First-principles data

According to HSE06+D3, fcc Ir has a second-order elastic constant C33 of 741 GPa, a second-order elastic constant C44 of 344 GPa and a second-order elastic constant C66 of 344 GPa. As measured, it has a C44 of 270 GPa (0 K).

At the r2SCAN+rVV10 level, scheelite-type BaMoO4 (I41/a) shows a second-order elastic constant C33 of 89.5 GPa, a second-order elastic constant C44 of 30.0 GPa and a second-order elastic constant C66 of 37.2 GPa.

At the PBEsol level, YHf3N4 (P63/mmc) shows a second-order elastic constant C33 of 448.1 GPa, a second-order elastic constant C44 of 175.1 GPa, a Poisson's ratio ν_H in the Hill approximation of 0.231, a longitudinal wave velocity of the polycrystalline aggregate of 6.277 km s⁻¹, a speed of sound (shear waves, polycrystal) of 3.714 km s⁻¹ and an elastic Debye temperature θ_D of 535.0 K.

According to PBEsol, Sr2NaLaIr (P4/mmm) has a second-order elastic constant C33 of 99.79 GPa, a second-order elastic constant C44 of 13.71 GPa, a ħω_p (directional average) of 2.869 eV, an intraband plasma energy for polarisation parallel to the basal plane of 2.873 eV, a Drude ħω_p (c-axis component) of 2.860 eV and a directionally averaged resistivity–mean free path product of 28.78 10⁻¹⁶ Ω m².

At the PBEsol level, Rh4VMg3 (P4/mmm) shows a second-order elastic constant C33 of 218.2 GPa, a second-order elastic constant C44 of 78.79 GPa, a Poisson's ratio ν_H in the Hill approximation of 0.291, a longitudinal wave velocity of the polycrystalline aggregate of 5.716 km s⁻¹, a speed of sound (shear waves, polycrystal) of 3.104 km s⁻¹ and an elastic Debye temperature θ_D of 426.6 K.

According to LDA, B1 RbF has a second-order elastic constant C33 of 82.7 GPa, a second-order elastic constant C44 of 10.0 GPa and a second-order elastic constant C66 of 10.0 GPa. In the lab, it shows a C44 of 9.3 GPa (NaCl type, single crystal, 298 K).

At the GFN1-xTB (tight binding) level, GeSi5C6 (P-4m2) (on the lattice of SnSi5C6) shows a second-order elastic constant C33 of 313.7 GPa, a second-order elastic constant C44 of 165.9 GPa, a Poisson's ratio ν_H in the Hill approximation of 0.216, a longitudinal wave velocity of the polycrystalline aggregate of 10.31 km s⁻¹, a speed of sound (shear waves, polycrystal) of 6.208 km s⁻¹ and an elastic Debye temperature θ_D of 903.1 K.

According to HSE06+D3, Mg3Al2Si3O12 (Ia-3d) has a second-order elastic constant C33 of 315 GPa, a second-order elastic constant C44 of 97.7 GPa and a second-order elastic constant C66 of 97.7 GPa. Measurements on it find a C44 of 91.6 GPa (pyrope, garnet, single crystal, 298 K).